{"compound": "BaCaPd2Ga2", "space_group": "P-3m1", "method": "r²SCAN", "distance to the convex hull [meV per atom]": 55, "crystal binding energy relative to isolated atoms [eV atom⁻¹]": 3.68, "electronic DOS g(EF) [per eV per atom]": 0.49, "bare electronic specific heat coefficient γ [mJ/(mol K²)]": 6.90, "density [g/cm3]": 6.17}
{"compound": "SrIrGa5", "space_group": "P4/mmm", "method": "r²SCAN", "distance to the convex hull [meV per atom]": 125, "crystal binding energy relative to isolated atoms [eV atom⁻¹]": 3.70, "electronic DOS g(EF) [per eV per atom]": 0.28, "bare electronic specific heat coefficient γ [mJ/(mol K²)]": 4.62, "density [g/cm3]": 7.64, "spin-orbit-corrected formation energy per atom [eV atom⁻¹]": -0.397}
{"compound": "WMnPt6", "space_group": "P4/mmm", "method": "r²SCAN", "distance to the convex hull [meV per atom]": 11, "crystal binding energy relative to isolated atoms [eV atom⁻¹]": 6.06, "electronic DOS g(EF) [per eV per atom]": 0.51, "bare electronic specific heat coefficient γ [mJ/(mol K²)]": 9.60, "density [g/cm3]": 19.27, "spin-orbit-corrected formation energy per atom [eV atom⁻¹]": -0.377}
{"compound": "TiNbGa2", "space_group": "Amm2", "method": "r²SCAN", "distance to the convex hull [meV per atom]": 37, "crystal binding energy relative to isolated atoms [eV atom⁻¹]": 4.65, "electronic DOS g(EF) [per eV per atom]": 0.57, "bare electronic specific heat coefficient γ [mJ/(mol K²)]": 5.40, "density [g/cm3]": 7.12}
{"compound": "Na3PdO4", "space_group": "P2/c", "method": "r²SCAN", "distance to the convex hull [meV per atom]": 73, "crystal binding energy relative to isolated atoms [eV atom⁻¹]": 3.50, "electronic DOS g(EF) [per eV per atom]": 0.53, "bare electronic specific heat coefficient γ [mJ/(mol K²)]": 9.92, "density [g/cm3]": 4.31}
{"compound": "Ni2Pt2Cu", "space_group": "Immm", "method": "r²SCAN", "distance to the convex hull [meV per atom]": 94, "crystal binding energy relative to isolated atoms [eV atom⁻¹]": 4.95, "electronic DOS g(EF) [per eV per atom]": 0.75, "bare electronic specific heat coefficient γ [mJ/(mol K²)]": 8.80, "density [g/cm3]": 14.66, "spin-orbit-corrected formation energy per atom [eV atom⁻¹]": -0.037}
{"compound": "Cr3B2", "space_group": "P4/mbm", "measured": "Cr3B2 (phase not stated): density 6.14 g/cm³ (288 K)", "method": "r²SCAN", "distance to the convex hull [meV per atom]": 34, "crystal binding energy relative to isolated atoms [eV atom⁻¹]": 4.87, "electronic DOS g(EF) [per eV per atom]": 0.66, "bare electronic specific heat coefficient γ [mJ/(mol K²)]": 7.75, "density [g/cm3]": 6.64}
{"compound": "Sr2CuAu6Si", "space_group": "R-3m", "method": "r²SCAN", "distance to the convex hull [meV per atom]": 72, "crystal binding energy relative to isolated atoms [eV atom⁻¹]": 3.76, "electronic DOS g(EF) [per eV per atom]": 0.36, "bare electronic specific heat coefficient γ [mJ/(mol K²)]": 8.5, "density [g/cm3]": 10.73, "spin-orbit-corrected formation energy per atom [eV atom⁻¹]": -0.490}
{"compound": "Ca2CoPtO6", "space_group": "P-1", "method": "r2SCAN+U", "distance to the convex hull [meV per atom]": 98, "electronic DOS g(EF) [per eV per atom]": 0.52, "bare electronic specific heat coefficient γ [mJ/(mol K²)]": 12.1, "density [g/cm3]": 6.28, "spin-orbit-corrected formation energy per atom [eV atom⁻¹]": -1.873}
{"compound": "Sc6Co2Si", "space_group": "Immm", "method": "r²SCAN", "distance to the convex hull [meV per atom]": 37, "crystal binding energy relative to isolated atoms [eV atom⁻¹]": 4.59, "electronic DOS g(EF) [per eV per atom]": 0.45, "bare electronic specific heat coefficient γ [mJ/(mol K²)]": 9.45, "density [g/cm3]": 4.04}
{"compound": "CuAu2Zn", "space_group": "P4/mmm", "method": "r²SCAN", "distance to the convex hull [meV per atom]": 0.0, "crystal binding energy relative to isolated atoms [eV atom⁻¹]": 3.21, "electronic DOS g(EF) [per eV per atom]": 0.29, "bare electronic specific heat coefficient γ [mJ/(mol K²)]": 2.72, "density [g/cm3]": 14.42, "spin-orbit-corrected formation energy per atom [eV atom⁻¹]": -0.162}
{"compound": "MnPt5", "space_group": "C2/m", "method": "r²SCAN", "distance to the convex hull [meV per atom]": 41, "crystal binding energy relative to isolated atoms [eV atom⁻¹]": 5.59, "electronic DOS g(EF) [per eV per atom]": 1.07, "bare electronic specific heat coefficient γ [mJ/(mol K²)]": 15.12, "density [g/cm3]": 18.86, "spin-orbit-corrected formation energy per atom [eV atom⁻¹]": -0.301}
{"compound": "MoRh4Pt4", "space_group": "I4/mmm", "method": "r²SCAN", "distance to the convex hull [meV per atom]": 9, "crystal binding energy relative to isolated atoms [eV atom⁻¹]": 5.77, "electronic DOS g(EF) [per eV per atom]": 0.93, "bare electronic specific heat coefficient γ [mJ/(mol K²)]": 19.71, "density [g/cm3]": 16.36, "spin-orbit-corrected formation energy per atom [eV atom⁻¹]": -0.194}
{"compound": "Ti6RuAs2", "space_group": "P-62m", "method": "r²SCAN", "distance to the convex hull [meV per atom]": 105, "crystal binding energy relative to isolated atoms [eV atom⁻¹]": 5.18, "electronic DOS g(EF) [per eV per atom]": 0.88, "bare electronic specific heat coefficient γ [mJ/(mol K²)]": 18.72, "density [g/cm3]": 6.19}
{"compound": "BaAu11Zn", "space_group": "C2/m", "method": "r²SCAN", "distance to the convex hull [meV per atom]": 14, "crystal binding energy relative to isolated atoms [eV atom⁻¹]": 3.43, "electronic DOS g(EF) [per eV per atom]": 0.29, "bare electronic specific heat coefficient γ [mJ/(mol K²)]": 8.8, "density [g/cm3]": 15.56, "spin-orbit-corrected formation energy per atom [eV atom⁻¹]": -0.257}
{"compound": "Ba8AuZn2", "space_group": "C2/m", "method": "r²SCAN", "distance to the convex hull [meV per atom]": 60, "crystal binding energy relative to isolated atoms [eV atom⁻¹]": 2.24, "electronic DOS g(EF) [per eV per atom]": 1.02, "bare electronic specific heat coefficient γ [mJ/(mol K²)]": 26.5, "density [g/cm3]": 4.89, "spin-orbit-corrected formation energy per atom [eV atom⁻¹]": -0.180}
{"compound": "BaPd2Sn", "space_group": "Pmmn", "method": "r²SCAN", "distance to the convex hull [meV per atom]": 0.0, "crystal binding energy relative to isolated atoms [eV atom⁻¹]": 4.13, "electronic DOS g(EF) [per eV per atom]": 0.63, "bare electronic specific heat coefficient γ [mJ/(mol K²)]": 5.92, "density [g/cm3]": 7.50, "spin-orbit-corrected formation energy per atom [eV atom⁻¹]": -0.752}
{"compound": "La2CoIrO6", "space_group": "P21/c", "method": "r²SCAN", "distance to the convex hull [meV per atom]": 26, "crystal binding energy relative to isolated atoms [eV atom⁻¹]": 6.08, "electronic DOS g(EF) [per eV per atom]": 0.20, "bare electronic specific heat coefficient γ [mJ/(mol K²)]": 4.8, "density [g/cm3]": 8.34, "spin-orbit-corrected formation energy per atom [eV atom⁻¹]": -2.421}
{"compound": "NiPt", "space_group": "C2/m", "measured": "NiPt (P4/mmm): formation enthalpy -19 kJ/mol (298 K, calorimetry); Pt0.5Ni0.5 (alloy, disordered fcc, Fm-3m): Sommerfeld coefficient 12.81 mJ/(mol K²) (polycrystal, disordered, low-temperature specific heat)", "method": "r²SCAN", "distance to the convex hull [meV per atom]": 35, "crystal binding energy relative to isolated atoms [eV atom⁻¹]": 5.26, "electronic DOS g(EF) [per eV per atom]": 0.97, "bare electronic specific heat coefficient γ [mJ/(mol K²)]": 4.58, "density [g/cm3]": 16.04, "spin-orbit-corrected formation energy per atom [eV atom⁻¹]": -0.089}
{"compound": "LaScAu4In2", "space_group": "R-3m", "method": "r²SCAN", "distance to the convex hull [meV per atom]": 36, "crystal binding energy relative to isolated atoms [eV atom⁻¹]": 4.03, "electronic DOS g(EF) [per eV per atom]": 0.49, "bare electronic specific heat coefficient γ [mJ/(mol K²)]": 9.20, "density [g/cm3]": 11.64, "spin-orbit-corrected formation energy per atom [eV atom⁻¹]": -0.740}
{"compound": "Ni3IrSi2", "space_group": "Pmc21", "method": "r²SCAN", "distance to the convex hull [meV per atom]": 0.0, "crystal binding energy relative to isolated atoms [eV atom⁻¹]": 5.62, "electronic DOS g(EF) [per eV per atom]": 0.27, "bare electronic specific heat coefficient γ [mJ/(mol K²)]": 3.78, "density [g/cm3]": 10.16, "spin-orbit-corrected formation energy per atom [eV atom⁻¹]": -0.545}
{"compound": "Gd4RhIn", "space_group": "F-43m", "method": "r²SCAN", "distance to the convex hull [meV per atom]": 0.0, "crystal binding energy relative to isolated atoms [eV atom⁻¹]": 4.54, "electronic DOS g(EF) [per eV per atom]": 0.74, "bare electronic specific heat coefficient γ [mJ/(mol K²)]": 10.56, "density [g/cm3]": 8.63}
{"compound": "BaRh2BiSb", "space_group": "P2_1/m", "method": "r²SCAN", "distance to the convex hull [meV per atom]": 26, "crystal binding energy relative to isolated atoms [eV atom⁻¹]": 4.21, "electronic DOS g(EF) [per eV per atom]": 0.59, "bare electronic specific heat coefficient γ [mJ/(mol K²)]": 7.00, "density [g/cm3]": 9.28, "spin-orbit-corrected formation energy per atom [eV atom⁻¹]": -0.636}
{"compound": "Y3As2", "space_group": "P-3m1", "method": "r2SCAN+rVV10", "distance to the convex hull [meV per atom]": 72, "crystal binding energy relative to isolated atoms [eV atom⁻¹]": 5.22, "electronic DOS g(EF) [per eV per atom]": 0.44, "bare electronic specific heat coefficient γ [mJ/(mol K²)]": 5.25, "density [g/cm3]": 5.07}
{"compound": "Y7CuS5", "space_group": "Cmcm", "method": "r²SCAN", "distance to the convex hull [meV per atom]": 3, "crystal binding energy relative to isolated atoms [eV atom⁻¹]": 5.45, "electronic DOS g(EF) [per eV per atom]": 0.52, "bare electronic specific heat coefficient γ [mJ/(mol K²)]": 15.9, "density [g/cm3]": 4.81}
{"compound": "EuGe2", "space_group": "Cmmm", "measured": "EuGe2 (hexagonal, EuGe2 type, P-3m1): density 6.67 g/cm³ (pycnometry)", "method": "r²SCAN", "distance to the convex hull [meV per atom]": 54, "crystal binding energy relative to isolated atoms [eV atom⁻¹]": 3.87, "electronic DOS g(EF) [per eV per atom]": 0.45, "bare electronic specific heat coefficient γ [mJ/(mol K²)]": 3.21, "density [g/cm3]": 6.97}
{"compound": "Sc6Ir5Sn", "space_group": "Immm", "method": "r²SCAN", "distance to the convex hull [meV per atom]": 76, "crystal binding energy relative to isolated atoms [eV atom⁻¹]": 6.23, "electronic DOS g(EF) [per eV per atom]": 0.40, "bare electronic specific heat coefficient γ [mJ/(mol K²)]": 11.4, "density [g/cm3]": 10.7, "spin-orbit-corrected formation energy per atom [eV atom⁻¹]": -0.958}
{"compound": "RbCoFe2Cl8", "space_group": "P-1", "method": "r2SCAN+U+rVV10", "distance to the convex hull [meV per atom]": 86, "electronic DOS g(EF) [per eV per atom]": 0.62, "bare electronic specific heat coefficient γ [mJ/(mol K²)]": 17.5, "density [g/cm3]": 2.85}
{"compound": "Ti6TaFe5", "space_group": "Immm", "method": "r²SCAN", "distance to the convex hull [meV per atom]": 118, "crystal binding energy relative to isolated atoms [eV atom⁻¹]": 5.02, "electronic DOS g(EF) [per eV per atom]": 0.80, "bare electronic specific heat coefficient γ [mJ/(mol K²)]": 22.6, "density [g/cm3]": 7.28, "spin-orbit-corrected formation energy per atom [eV atom⁻¹]": -0.075}
{"compound": "WPd6Au", "space_group": "P4/mmm", "method": "r²SCAN", "distance to the convex hull [meV per atom]": 0.0, "crystal binding energy relative to isolated atoms [eV atom⁻¹]": 4.61, "electronic DOS g(EF) [per eV per atom]": 0.34, "bare electronic specific heat coefficient γ [mJ/(mol K²)]": 6.32, "density [g/cm3]": 13.92, "spin-orbit-corrected formation energy per atom [eV atom⁻¹]": -0.108}
{"compound": "VSn", "space_group": "I4/mmm", "method": "r²SCAN", "distance to the convex hull [meV per atom]": 77, "crystal binding energy relative to isolated atoms [eV atom⁻¹]": 4.02, "electronic DOS g(EF) [per eV per atom]": 0.55, "bare electronic specific heat coefficient γ [mJ/(mol K²)]": 2.62, "density [g/cm3]": 7.18, "spin-orbit-corrected formation energy per atom [eV atom⁻¹]": -0.049}
{"compound": "Sc6FeP2", "space_group": "Pmc2_1", "method": "r²SCAN", "distance to the convex hull [meV per atom]": 57, "crystal binding energy relative to isolated atoms [eV atom⁻¹]": 4.72, "electronic DOS g(EF) [per eV per atom]": 0.58, "bare electronic specific heat coefficient γ [mJ/(mol K²)]": 12.24, "density [g/cm3]": 3.75}